First-principles data

We ran DFT-PBEsol on NaFeAs (P4/nmm) and found that its density of states within about 0.2 eV of the Fermi level is 0.539 states/eV per atom, its shear modulus (Hill average) is 34.75 GPa, its Young's modulus (Hill average) is 85.21 GPa, its elastic constant C11 is 123.2 GPa, its elastic constant C12 is 39.86 GPa and its elastic constant C13 is 29.94 GPa.
When AsTeI (P3m1, #156) is calculated with DFT-r2SCAN, the density-of-states mass of the electrons is 1.59 mₑ, the electron mass in the lightest direction is 0.47 mₑ, the electron mass in the heaviest direction is 0.72 mₑ, the electrons' distance to the next band at their edge is 0.32 eV, the density-of-states mass of the holes is 2.76 mₑ and the hole mass in the lightest direction is 0.48 mₑ.
When LuPaIr2 (Pmc21, #26) is calculated with DFT-r2SCAN, the net magnetic moment is 0.00 μB per atom.
We ran DFT-r2SCAN on ordered FeSe1.5S0.5 (P21, #4) and found that its formation energy is -0.31 eV per atom.
When CuCl (Pa-3) is calculated with DFT-r2SCAN, the volume is 17.3 Å³ per atom. Experimentally, CuCl (P63mc) has a volume of 21.25 Å³/atom (diffraction).
When Fe3Ga2Ge3 (P-4n2) is calculated with DFT-r2SCAN, the volume is 13.9 Å³ per atom.
We ran DFT-r2SCAN on Na2CO3 (Pmmn, #59) and found that its formation energy is -1.86 eV per atom. Experiment gives Na2CO3 (C2/m) a formation enthalpy of -1131 kJ/mol (298 K).
We ran DFT-r2SCAN on Li5BCH2 (P-6m2, #187) and found that its energy above competing phases is 45 meV/atom.